{"formula": "TiV₂N", "sg": "P4/nmm", "case": "(100) face, 7.5 Å slab", "xc": "HSE06", "remark": "doubtful: it includes the strain energy of another functional's geometry", "γ_surf [J m⁻²]": 2.87}
{"formula": "MnF₅", "sg": "P2₁", "case": "(021) face, terminated by F (out of MnF₄) over half a layer of F, half a layer of F, Mn (out of MnF), half a layer of F and F, from the bulk band edges", "xc": "HSE06", "remark": "The electron affinity lies outside the usual range, so it may be wrong", "surface EA [eV]": 9.35}
{"formula": "Ca₃VO₄", "sg": "Cmmm", "xc": "HSE06", "remark": "not the ground state", "formation energy [eV/atom]": -2.83}
{"formula": "GaCrSbO₆", "sg": "P4₂nm", "case": "temp. 600 K", "xc": "r²SCAN+U", "cubic-to-harmonic force ratio in percent at classical thermal displacements": 19, "four-phonon percentage of the total scattering rate of heat-carrying phonons": 6, "percentage of lattice thermal conductivity from wave-like tunnelling": 11}
{"formula": "CsTl₂Bi₂Cl₉", "sg": "P3̄m1", "xc": "HSE06", "theoretical lowest direct bandgap [eV]": 3.78, "bandgap calculated with spin–orbit coupling (SOC) [eV]": 2.53, "theoretical smallest same-k valence-to-conduction gap with SOC [eV]": 2.72}
{"formula": "Al₅C₃N", "sg": "P6₃mc", "xc": "HSE12s", "theoretical band gap Eg [eV]": 1.61, "measured": "Al5C3N (alloy, P63/mmc): band gap = 2.2 eV"}
{"formula": "Lu₂TiNbGe₂", "sg": "P4̄m2", "xc": "r²SCAN+D3(BJ)", "electronic density of states near the Fermi level (within about 0.2 eV) [states/eV per atom]": 0.677}
{"formula": "Cd2SnSiAs4", "sg": "I-4", "case": "electrons", "xc": "r²SCAN + SOC", "remark": "The undoped crystal's own electrons and holes change the coefficient by 10 μV/K or more up to 10¹⁸ per cm³ at 900 K, and the second set's often at heavier doping and lower temperature too. Those values hang on the gap, and on giving electrons and holes the same relaxation time. r2SCAN usually makes a gap too narrow. HSE06 gives these bands a gap of 0.89 eV", "S (300 K, doping 1e+18 cm⁻³) [uV/K]": -134, "S (300 K, doping 1e+19 cm⁻³) [uV/K]": -43}